DFT results

Task: estimate the r2SCAN result for Li2B3O4F3 (P2_12_12_1).
Answer: electron effective mass along the a axis 0.61 m_0, electron m* (∥ b) 0.80 m_0 and effective mass of electrons along the crystallographic c axis 0.82 m_0

Task: estimate the r2SCAN+rVV10 result for the (1 1 -2) surface of Rb3BP2 (C2/c).
Answer: surface formation energy 0.35 J/m²

Task: estimate the r2SCAN+rVV10 result for ZnTlRb2Cl5 (I4/mcm).
Answer: principal EFG component Vzz at the Zn site -0.60 ×10²¹ V/m², η of the EFG at Zn 0.00, magnitude of the Zn quadrupole coupling constant 1.76 MHz and highest nuclear quadrupole resonance frequency of zinc 0.527 MHz

In experiments on GaNb3 (Pm-3n), the bulk modulus is 198 GPa (powder).
Q: What does r2SCAN give for A15 GaNb3 (Pm-3n)?
A: The bulk elastic modulus is 172 GPa.

Q: What does r2SCAN give for Co2V3SiN (Fd-3m)?
A: The largest local moment is 1.08 μ_B, the saturation magnetization is 0.49 T, the magnitude of the spin polarization at the Fermi level is 35 % and the energy of the lowest non-ferromagnetic order relative to the ferromagnetic state is 15.9 meV per magnetic atom.

Task: estimate the HSE06 result for InSc3Zn2O8 (R-3m) (in the Zn2Al3InO8 lattice).
Answer: theoretical VBM–CBM gap 5.03 eV

Task: estimate the r2SCAN+rVV10 result for orthorhombic MgGeN2 (100) with a tetragonal Li2CN2 (101) overlayer.
Answer: separation work 1.13 J/m², minimum distance across the interface d_min 1.82 Å and interface dipole (ID) -2.55 eV

Task: estimate the r2SCAN+U result for Fe2CuH2As2O10 (P-1).
Answer: heat of formation -1.33 eV atom⁻¹

Task: estimate the r2SCAN+U result for CaLaFeSbO6 (P1).
Answer: largest local moment 3.43 μ_B, saturation magnetization 0.00 T and energy of the lowest non-ferromagnetic order relative to the ferromagnetic state -9 meV per magnetic atom

Task: estimate the r2SCAN + SOC result for HfCuAgSe3 (Cmcm).
Answer: spin-orbit-induced spin splitting in the valence band 0.00 meV, linear-in-k valence-band spin-splitting parameter 0.00 eV Å, energy separation of the spin-split conduction bands 0.00 meV and conduction band spin splitting parameter αc 0.00 eV Å

Task: estimate the r2SCAN result for Cu2Mn2Sr3P4 (P-3m1).
Answer: net magnetization 0.00 μB per atom

Q: What does r2SCAN+rVV10 give for C15H12O7 (P-1)?
A: The heat of formation is -0.38 eV atom⁻¹.